radium nickel nitride (Ra₂NiN₂) (#139) was studied in r²SCAN, where its maximum local spin magnetic moment μ_spin within a sphere equals 1.03 Bohr magnetons.

Within r²SCAN, Pd₃Zn₂Al intermetallic (#65) is found to have a number of 4d electrons per palladium atom in filled states of 9.5, a centre of gravity of the occupied Pd 4d states with respect to the Fermi energy of -3.63 eV, a number of 3d electrons per zinc atom in filled states of 10, a centre of gravity of the occupied Zn 3d states with respect to the Fermi energy of -7.60 eV, a number of 3p electrons per aluminum atom in filled states of 2.4 and a centre of gravity of the occupied Al 3p states with respect to the Fermi energy of -4.10 eV.

Within r2SCAN+U, CrPaO4 (Pbcn) is found to have a Néel transition temperature of 10 K, a mean-field estimate of the ordering temperature of 20 K, a paramagnetic Curie temperature θ_p of -15 K, a magnon bandwidth of 3.7 meV, a fastest spin-wave speed of 1.2 km s⁻¹ and a spin-wave velocity along the slowest direction of 0.80 km s⁻¹.

sodium strontium chromium oxide (NaSrCrO₄) (#11) was studied in r2SCAN+U, where its number of 3d electrons per chromium atom in filled states equals 4.0, its mean energy of the filled chromium 3d states measured from the valence band edge equals -4.97 eV, its number of 2p electrons per oxygen atom in filled states equals 5.0 and its mean energy of the filled oxygen 2p states measured from the valence band edge equals -3.90 eV.

BaCu2SnS4 (P3121) was studied in r²SCAN, where its ε_elec from r2SCAN equals 7.86. Measurements on BaCu2SnS4 (trigonal P31) find an electronic permittivity of 4.8 (film, spectroscopic ellipsometry).

Within GGA-PBEsol, erbium bismuth oxide (Er₂BiO₂) (#139) (at the lattice parameters of La₂BiO₂) is found to have a magnetization M of 1.13 Bohr magnetons per atom.

Within r²SCAN, lithium neptunium nitride (Li₅NpN₄) (#71) is found to have an average Bader volume per Li atom of 3.3 Å³, an average Bader volume per Np atom of 14.3 Å³ and an average Bader volume per N atom of 19.0 Å³.

Within HSE, potassium silver iron fluoride (K₂AgFeF₆) (#148) is found to have a calculated direct gap E_g^dir of 3.56 eV.